Simulation summary

When Ta5Cr4 (space group I4/mmm) is calculated with PBEsol+DMFT, the electronic heat capacity coefficient γ is 22.113 mJ/(mol K²).
When TaCo₃ (space group R-3m) is calculated with PBEsol+DMFT, the electronic heat capacity coefficient γ is 10.928 mJ/(mol K²).
When Zr₃Ti₂Ag (space group P4/mmm) is calculated with PBEsol+DMFT, the electronic heat capacity coefficient γ is 20.070 mJ/(mol K²).
We ran PBEsol+DMFT on Hf₇Rh₆ (space group R-3m) and found that its electronic heat capacity coefficient γ is 28.03 mJ/(mol K²).
When MoNi₄ (space group R-3m) (in the MoPd₄ lattice) is calculated with PBEsol+DMFT, the electronic heat capacity coefficient γ is 76.25 mJ/(mol K²).
We ran PBEsol+DMFT on ZrTi₅Ga₂O₂ (space group Amm2) (in the Hf₅ZrGa₂O₂ lattice) and found that its electronic heat capacity coefficient γ is 20.85 mJ/(mol K²).
In experiments on unstrained NbSe2 (P63/mmc), the Sommerfeld coefficient is 20.49 mJ/(mol K²). We ran PBEsol+DMFT on 1T-niobium diselenide (NbSe2) (uniaxially strained by -1.2% along [1-100]) and found that its electronic heat capacity coefficient γ is 4.587 mJ/(mol K²).
When Ni₃Co₇ (space group C2/m) is calculated with PBEsol+DMFT, the electronic heat capacity coefficient γ is 208.6 mJ/(mol K²).
When RuIr₂Si₂ (space group P-3m1) is calculated with PBEsol+DMFT, the electronic heat capacity coefficient γ is 7.465 mJ/(mol K²).
When LiCo₂SbSe₄ (space group I-42m) (-0.5% equibiaxial strain in (001)) is calculated with PBEsol+DMFT, the electronic heat capacity coefficient γ is 40.344 mJ/(mol K²).
We ran PBEsol+DMFT on the (010) surface plane of HfNiP (space group Pnma) (d_slab = 3.7 Å) and found that its electronic heat capacity coefficient γ is 3.384 mJ/(mol K²).
We ran PBEsol+DMFT on a film with its surfaces parallel to the (110) planes of V₂Ga (ca. 11 Å thick, outermost gallium exchanged for aluminum) and found that its electronic heat capacity coefficient γ is 17.103 mJ/(mol K²).
Experiment gives SrVO3 (Pm-3m) a Sommerfeld coefficient of 8.2 mJ/(mol K²) (from about 0.5 to 20 K, by heat-pulse calorimetry, on a polycrystal). When SrVO3 (space group R-3m) is calculated with PBEsol+DMFT, the electronic heat capacity coefficient γ is 7.665 mJ/(mol K²).
We ran PBEsol+DMFT on DyTi2Ga4 (space group I4/mmm) and found that its electronic heat capacity coefficient γ is 16.632 mJ/(mol K²).
When RhSn (space group P213) is calculated with PBEsol+DMFT, the electronic heat capacity coefficient γ is 1.390 mJ/(mol K²).
When the (10-11) surface plane of Pd₂AuSi₄ (space group R-3m) (d_slab = 10.0 Å) is calculated with PBEsol+DMFT, the electronic heat capacity coefficient γ is 4.865 mJ/(mol K²).